DFT results

hybrid DFT (HSE06) gives Cu₃TaS₃Te [R3m] (uniaxially strained by +1% along [11̄00]) a lattice constant c of 9.406 Å, a density of 5.393 g/cm³, a mean distance to the nearest neighbour of 2.354 Å, a shortest distance from Te to its first shell of neighbours of 2.632 Å, a longest distance from Te to its first shell of neighbours of 2.654 Å and a mean transverse strain of -0.258 %.

DFT (r2SCAN) predicts that Ba₈SrAu₅ [C2/m] has a calculated band gap of 0.00 eV.

DD-RSH-CAM gives interstitial H in Sr2Zr3O8 [C2/m] a transition level above valence band (+1/-1) of 5.49 eV and a transition level below conduction band (+1/-1) of 1.71 eV.

r2SCAN+rVV10 gives Ba₃Sc₂Bi₄ [C2/m] an elastic constant (C44) of 15.0 GPa, an elastic constant (C55) of 15.5 GPa, an elastic constant (C66) of 18.6 GPa, an elastic constant (C15) of 3.8 GPa, an elastic constant (C25) of 0.4 GPa and an elastic constant (C35) of 4.7 GPa.

HSE06 with r2SCAN's spin-orbit shift gives PbI2 on In2Se3-tet a calculated lower sheet's gap of 1.50 eV and a calculated upper sheet's gap of 2.54 eV.

AMSET without the carriers' screening of phonons (r2SCAN's bands fitted to HSE06's, with spin-orbit coupling) gives KNa₃InGa₃BiSb₁₅ [Pm] (temperature: 600, bands: hse06, carriers: electrons, doping: 19) a share of polar phonons in the pure crystal's scattering of electrons at 600 K of 78 %, a conductivity with 10¹⁹ electrons per cm³ at 600 K by AMSET of 89 S/cm and a Seebeck coefficient with 10¹⁹ electrons per cm³ at 600 K by AMSET of -382 μV/K.

DFT-PBEsol predicts that BaPdZn2Al [Imm2] (at 2 GPa) has a volume of 20.5 Å³ per atom.

DFT-PBEsol predicts that 2H-YCuO₂ [P6₃/mmc] (shear strain of +2.4% between the [112̄0] and [11̄00] directions) (remark: without LO-TO splitting) has a highest zone-center phonon frequency of 730 cm⁻¹.

DFT (r2SCAN) gives TiFe₄Al [F4̄3m] a volume of 12.8 Å³ per atom.

DFT (r2SCAN) predicts that Ti₂Ni₄Al₃ [P3̄m1] has a field gradient Vzz (Ti) of 0.05 ×10²¹ V/m², a field gradient's asymmetry (Ti) of 0.00, a quadrupole coupling size (Ti) of 0.301 MHz and a highest NQR line (Ti) of 0.064 MHz.

r2SCAN, corrected for spin-orbit coupling predicts that demicheleite-(Br) (BiSBr) [Pnma] has a formation energy of -0.53 eV per atom. In the lab, BiSBr (Pnma) shows a formation enthalpy of -168.2 kJ/mol (powder, 298 K, decomposition pressure measurements).

DFT (r2SCAN) predicts that VPd2 on Si(111) has an interface energy of -1.46 J/m².